Compound & Space group & Case & Method & Remark & Result & observed \\
\hline
Hf3NbO8 (hafnium niobium oxide) & #115 & - & DFT-PBEsol & - & volume 10.7 Å³ per atom & - \\
TmPdGa & Pnma & - & DFT (r2SCAN) & - & states at the Fermi level per eV per atom of its element (Tm 5d) 0.57; states at the Fermi level per eV per atom of its element (Pd 4d) 0.19; states at the Fermi level per eV per atom of its element (Ga 4s) 0.042; states at the Fermi level per eV per atom of its element (Ga 4p) 0.60 & - \\
Ca3Au4In4 intermetallic & #71 & - & DFT (r2SCAN) & - & interband ε2 (0.5 eV) 91; interband ε2 (0.75 eV) 55; interband ε2 (1 eV) 35; interband ε2 (1.25 eV) 26; interband ε2 (1.5 eV) 19; interband ε2 (2 eV) 13 & - \\
W2B & I4/mcm & B and W on each other's sites, charge: 0 & DFT (r2SCAN) & - & energy to exchange two nearby atoms 7.58 eV & - \\
ZrTiO4 & P2/c & at 300 K & DFT (r2SCAN) & - & cubic forces at classical thermal displacements percent of harmonic 13; four phonon percent of heat carrying phonons scattering 5; tunnelling percent of conductivity 9 & - \\
HfBi & Pmmn & - & r²SCAN+rVV10 & - & resistivity times mean free path along worst axis 71.1 ×10⁻¹⁶ Ω m² & - \\
LaCuF4 (lanthanum copper fluoride) & #123 & - & hybrid DFT (HSE06) & - & calculated band gap 3.16 eV & - \\
YNbPd2Sn2 intermetallic & #31 & - & DFT (r2SCAN) & - & electron density of states mass 1.4 m_e; effective density of conduction states at 300 K 4e+19 per cm³; distance to the next conduction band 0.00 eV; hole mass 0.91 m_e; hole density of states mass 1.5 m_e; effective density of valence states at 300 K 4.6e+19 per cm³ & - \\
Al4CN2O & #121 & under 3 GPa pressure & DFT-PBEsol & - & lowest optical phonon at the zone centre (negative if imaginary) 300.3 cm⁻¹; mean lattice thermal conductivity at 300 K 101.1 W/(m K); lattice thermal conductivity across the c axis at 300 K 102.1 W/(m K); lattice thermal conductivity along the c axis at 300 K 99.14 W/(m K); mean lattice thermal conductivity at 300 K with a single isotope of each element 101.3 W/(m K) & - \\
YAgSe2 (yttrium silver selenide) & #113 & holes & r²SCAN + spin-orbit coupling & - & Seebeck coefficient at 600 K (doping 1e+18 per cm³) 515 μV/K; Seebeck coefficient at 600 K (doping 1e+19 per cm³) 319 μV/K; Seebeck coefficient at 600 K (doping 1e+20 per cm³) 145 μV/K; Seebeck coefficient at 600 K (doping 1e+21 per cm³) 95 μV/K & - \\
Mg2P2Se6 & #12 & - & r²SCAN+rVV10 & - & mean Bader basin volume (Mg) 6.1 Å³; mean Bader basin volume (P) 14.5 Å³; mean Bader basin volume (Se) 33.3 Å³ & - \\
Ti5CN4 & #166 & - & DFT (r2SCAN) & - & density 5.32 g/cm³; energy above competing phases 11 meV/atom; cohesive energy 6.78 eV/atom; states at Fermi level 0.39 per eV per atom & - \\
cubic Laves phase PuRu2 & - & - & DFT (r2SCAN) & - & plasma frequency 3.61 eV; rms Fermi velocity 2.52 ×10⁵ m/s; resistivity times mean free path 13.1 ×10⁻¹⁶ Ω m²; spin polarisation of current -49 % & - \\
AlTaO4 & Pbcn & Ta on Al's site & r²SCAN with HSE06 band edges & further charges may be stable & transition level above valence band (+2/+1) 3.99 eV; transition level below conduction band (+2/+1) 0.97 eV & - \\
CsAgPo & #129 & under biaxial strain of +3% in the (001) plane & hybrid DFT (HSE06) & - & lowest optical phonon at the zone centre (negative if imaginary) 26.03 cm⁻¹ & - \\
Li2FeV(PO4)2(OH)2 & #2 & - & r²SCAN+U & - & net magnetic moment 0.00 μB per atom & - \\
NiMnF6 (nickel manganese fluoride) & #148 & (01-12)-oriented surface, terminated by F over 2 F & r²SCAN+U & - & outer atoms move out from slab middle (F) 0.01 Å & - \\
orthorhombic CsAgCl2 & - & - & r²SCAN+rVV10 shifted to the HSE06 gap & - & refractive index at long wavelengths 1.79; electronic permittivity 3.20; refractive index at 589 nm 1.82; birefringence at long wavelengths 0.017; birefringence at 589 nm 0.018; Abbe number 37 & - \\
wurtzite BeO & #186 & nearest-neighbor Vac_{O}–Vac_{O} pair & hybrid DFT (HSE06) & - & net spin moment (charge +2) 0 μB; net spin moment (charge +1) 1 μB; net spin moment (charge 0) 0 μB; net spin moment (charge -1) 1 μB; net spin moment (charge -2) 0 μB & - \\
BaFeN2 & Cmce & - & r²SCAN shifted to the HSE06 gap & - & calculated onset above band gap 0.30 eV; onset of direct absorption at 10 per μm 1.77 eV; direct absorption at 589 nm 36 per μm; efficiency of an ideal solar cell 0.5 μm thick by direct absorption 22.0 % & - \\
Sc4NbRu5 & P4/mmm & - & DFT (r2SCAN) & - & states at the Fermi level 0.50 per eV per atom & - \\
KCaTiCl6 & C2/c & - & r²SCAN+U+rVV10 & - & field gradient Vzz (K) -0.37 ×10²¹ V/m²; field gradient's asymmetry (K) 0.59; quadrupole coupling size (K) 0.532 MHz; highest NQR line (K) 0.281 MHz; field gradient Vzz (Ca) 1.02 ×10²¹ V/m²; field gradient's asymmetry (Ca) 0.23 & - \\
Ca2GeI6 & #162 & - & r²SCAN+rVV10 shifted to the HSE06 gap & - & refractive index at 589 nm (across c) 2.34; refractive index at 589 nm (along c) 2.29 & - \\
LaMn3Rh4O12 (lanthanum manganese rhodium oxide) & #204 & - & r²SCAN+U & - & electrons per atom (filled shells, La 5d) 1.1; band centre from the valence band top (filled shells, La 5d) -4.62 eV; electrons per atom (filled shells, La 4f) 0.2; band centre from the valence band top (filled shells, La 4f) -2.95 eV; electrons per atom (filled shells, Mn 3d) 4.9; band centre from the valence band top (filled shells, Mn 3d) -4.54 eV & - \\
Nb2Pd8Pt intermetallic & #12 & - & DFT (r2SCAN) & - & states at Fermi level with spin-orbit coupling 0.64 per eV per atom & - \\
Cr3Pt on amorphous SiO2 & - & - & r²SCAN with HSE06 band edges & a learned potential made the glass; doubtful & hole barrier 4.93 eV & - \\
VRh3 & P63/mmc & - & DFT (r2SCAN) & - & width of hyperbolic range 0.00 eV; mean interband ε2 from 800 to 2500 nm 48 & - \\
KAsO2 & Pbcm & - & DFT (r2SCAN) & - & nearest neighbours (As–O) 1.69 Å; nearest neighbours (K–O) 2.64 Å & - \\
HoIr intermetallic & #221 & - & LAK & - & volume 20.4 Å³ per atom & volume = 19.36 Å³/atom (diffraction) \\
BaPbS2 (barium lead sulfide) & #6 & - & DFT-PBEsol & doubtful: two programs disagree under PBEsol & static dielectric constant 31.4 & - \\
Ba2AsPS6 & #146 & keeping the Ca2AsPS6 lattice & MACE-MPA-0+D3(BJ) (machine-learned potential) & - & lowest optical phonon at the zone centre (negative if imaginary) -86.83 cm⁻¹ & - \\
NaMnCl4 (sodium manganese chloride) & #15 & - & r²SCAN+U+rVV10 & - & electrons per atom (filled shells, Mn 3d) 5.1; band centre from the valence band top (filled shells, Mn 3d) -3.36 eV; electrons per atom (filled shells, Cl 3p) 5.5; band centre from the valence band top (filled shells, Cl 3p) -1.61 eV & - \\